Computed values

When Ca2CuO3 (Immm) is measured, the volume is 12.56 Å³/atom (diffraction). Within vdW-DF-cx, Ca2CuO3 (Immm) is found to have an average volume per atom of 12.4 A^3/atom.

C16H10O6 (P21/c) was studied in r2SCAN+rVV10, where its average volume per atom equals 9.5 A^3/atom.

MoFr3S4 (Pmmn) was studied in r2SCAN+rVV10, where its average volume per atom equals 35.9 A^3/atom.

In experiments on BaTiO3 (R3m) at ambient pressure, the volume is 12.83 Å³/atom (diffraction). Within GGA-PBEsol, rhombohedral BaTiO3 (R3m) (at 10 GPa) is found to have an average volume per atom of 11.9 A^3/atom.

Within r2SCAN+SOC, cobalt monosilicide (CoSi) (Pnma) is found to have an average volume per atom of 11.4 A^3/atom.

CoHf5 (P4/mmm) was studied in AM05, where its average volume per atom equals 19.2 A^3/atom.

Within r2SCAN+U, Cu3FeCmTi3O12 (R-3) is found to have an average volume per atom of 10.3 A^3/atom.

In experiments on CuB2O4 (I-42d), the volume is 8.82 Å³/atom (diffraction). copper metaborate (CuB2O4) (I-42d) was studied in r²SCAN, where its average volume per atom equals 8.8 A^3/atom.

Ca2FeAl2Si4BO16 (P-1) was studied in r2SCAN+U, where its average volume per atom equals 10.8 A^3/atom.

BaGeP2 (I-42d) was studied in HSE06+D3, where its average volume per atom equals 24.4 A^3/atom.

Cu3MnP4O16 (Pm) was studied in r2SCAN+U, where its average volume per atom equals 10.7 A^3/atom.

Al2InScN4 (P-4m2) was studied in r²SCAN, where its average volume per atom equals 12.6 A^3/atom.